DFT results

Q: What does r2SCAN give for Sc₆BiAs₃P₂ (C2/m)?
A: The intensity reflection coefficient at 450 nm is 42 %, the intensity reflection coefficient at 550 nm is 42 %, the intensity reflection coefficient at 633 nm is 42 % and the intensity reflection coefficient at 650 nm is 42 %.

Q: What does r²SCAN with HSE06 band edges give for amorphous HfO₂ with a crystalline TaWC₂ metal gate, with 7 interfacial O atoms per nm² (remark: a learned potential made the glass; doubtful)?
A: The p-type Schottky barrier height is 3.479 eV.

Task: estimate the r²SCAN+rVV10 result for Rb₃AsSe₄ (Pnma) (remark: without LO-TO splitting).
Answer: highest phonon wavenumber at q = 0 (without LO–TO splitting) 301 cm-1

Task: estimate the HSE06 + spin-orbit coupling result for the interface of In₀.₁₈₇₅Ga₀.₈₁₂₅P₀.₁₈₇₅Sb₀.₈₁₂₅ with GaSb (substrate: GaSb(001)).
Answer: conduction band step from In₀.₁₈₇₅Ga₀.₈₁₂₅P₀.₁₈₇₅Sb₀.₈₁₂₅ to GaSb 0.204 eV, valence band step from GaSb to In₀.₁₈₇₅Ga₀.₈₁₂₅P₀.₁₈₇₅Sb₀.₈₁₂₅ -0.047 eV, calculated Eg(In₀.₁₈₇₅Ga₀.₈₁₂₅P₀.₁₈₇₅Sb₀.₈₁₂₅) 0.432 eV and calculated Eg(GaSb) 0.589 eV

Q: What does r2SCAN give for MgB₂O₄ (magnesium metaborate) (Pbcn)?
A: The ω_max is 1595 cm-1, the average phonon frequency ⟨ω⟩ is 615 cm-1, the first-moment Debye temperature is 1180 K, the maximum phonon gap is 61 cm-1, the zero-point energy correction is 114.4 meV/atom and the constant-volume specific heat capacity at 298 K is 0.902 J g⁻¹ K⁻¹.

Q: What does r2SCAN give for TiVFeRu (P4mm)?
A: The intraband plasma frequency is 4.00 eV, the rms electron group velocity at EF is 3.51 ×10⁵ m/s, the ρλ is 11.5 ×10⁻¹⁶ Ω m², the ħω_p,min is 3.99 eV, the maximum plasma frequency is 4.02 eV and the ρ0λ along the best axis is 10.8 ×10⁻¹⁶ Ω m².

Q: What does r2SCAN give for YHfSn (P4/nmm)?
A: The unscreened Drude plasma frequency ħω_p is 2.71 eV, the smallest eigenvalue of the unscreened plasma frequency tensor is 1.64 eV, the lowest volume plasmon energy Ep is 14.42 eV, the solar absorptance of an opaque sample is 51 %, the luminous transmittance T_lum for a 10 nm thin film is 26 % and the width of the hyperbolic frequency range is 0.00 eV.

Task: estimate the r²SCAN+rVV10 result for BaAg₂Se₂ (C2/c).
Answer: Ag–Se nearest-neighbor distance 2.57 Å and Ba–Se nearest-neighbor distance 3.21 Å

Task: estimate the r2SCAN result for Li(H2SeO3)(HSeO3) (Pc) (remark: signs depend on the cell's orientation).
Answer: e11 -0.26 C/m2, e12 -0.06 C/m2, e13 -0.29 C/m2, e15 0.11 C/m2, e24 -0.06 C/m2 and e26 0.03 C/m2

Q: What does PBEsol on HSE06 bands + spin-orbit coupling give for hole transport in cubic boron nitride (remark: The power factor isn't converged with the carriers' mesh of wavevectors)?
A: The maximum phonon energy is 161 meV.

Q: What does PBEsol give for NaLaTl₂I₆ (R3) (remark: doubtful)?
A: The average electron effective mass is 5.80 m₀.

Task: estimate the r²SCAN + spin-orbit coupling result for electrons in Mg2SnO4 (P4122).
Answer: peak thermoelectric power factor per relaxation time at 600 K 6.7 ×10¹⁰ W/(m K² s) and peak thermoelectric power factor per relaxation time at 900 K 12 ×10¹⁰ W/(m K² s)

Q: What does r2SCAN give for La₃IrAu (Cmcm)?
A: The calculated bandgap energy is 0.00 eV.

Task: estimate the r²SCAN+U result for BaNp₂F₁₁ (Ima2).
Answer: n(F 2p) per atom summed over filled states 5.5 and centre of gravity of the occupied F 2p states with respect to the top of the valence band -3.93 eV

Experimentally, Ba4Bi3 (I-43d) has a volume of 41.94 Å³/atom (diffraction).
Task: estimate the r²SCAN+rVV10 result for Ba4Bi3 (I-43d).
Answer: atomic volume 42.5 Å^3/atom

Task: estimate the r2SCAN result for Ca3Al2Ge4 (C2/m) (remark: metallic, and in good metals electrons carry most of the heat).
Answer: Pugh's ratio B/G 1.49, longitudinal sound velocity 5.28 km/s, transverse elastic wave velocity vt 3.14 km/s, mean sound speed 3.48 km/s, ΘD 368 K and minimum phonon thermal conductivity 0.81 W m-1 K-1

Task: estimate the r²SCAN+rVV10 result for amorphous B₅₉N₄₁ (at.%, ρ = 3.486 g/cm³) (remark: a learned potential made the glass; the glass is under strong stress; this method failed its lab check; its conductivities tend to be low).
Answer: kAF (T = 100 K) 0.503 W m-1 K-1, kAF (T = 150 K) 1.03 W m-1 K-1, kAF (T = 200 K) 1.58 W m-1 K-1, kAF (T = 250 K) 2.08 W m-1 K-1, kAF (T = 400 K) 3.16 W m-1 K-1 and kAF (T = 500 K) 3.59 W m-1 K-1

Task: estimate the r²SCAN+rVV10 result for amorphous Si₀.₅₃Mg₀.₂₄B₀.₂₃O₁.₃₀₁N₀.₂₃ (remark: a learned potential made the glass).
Answer: mean bond length ⟨d⟩ 1.717 Å and ΔE_form -2.560 eV atom⁻¹

Q: What does PBEsol give for Ba₂ZrTaO₆ (Fm-3m)?
A: The B0 is 178 GPa.

Task: estimate the rev-vdW-DF2 result for Sn₂Pt₃S₅Se₅ (P3m1).
Answer: ΔHf -0.42 eV atom⁻¹

Task: estimate the r²SCAN+rVV10 result for PbSn₂Se₃ (P-3m1).
Answer: n(Se 4p) per atom summed over filled states 4.5 and EF-referenced center of mass of the occupied Se 4p partial DOS -3.44 eV

Q: What does r²SCAN+rVV10 give for AuSeO3 (P-1)?
A: The calculated SOC-corrected minimum direct gap is 0.80 eV.

Task: estimate the r2SCAN result for La₃MgNi₈ (R3m).
Answer: EFG Vzz (Mg) -0.16 ×10²¹ V/m², ηQ(Mg) 0.00, absolute value of the nuclear quadrupole coupling constant of magnesium 0.771 MHz and highest Mg NQR frequency 0.231 MHz

Q: What does r²SCAN with HSE06 band edges give for amorphous HfSiO₄ with a TaV metal gate (remark: a learned potential made the glass; doubtful)?
A: The p-type Schottky barrier height is 4.564 eV.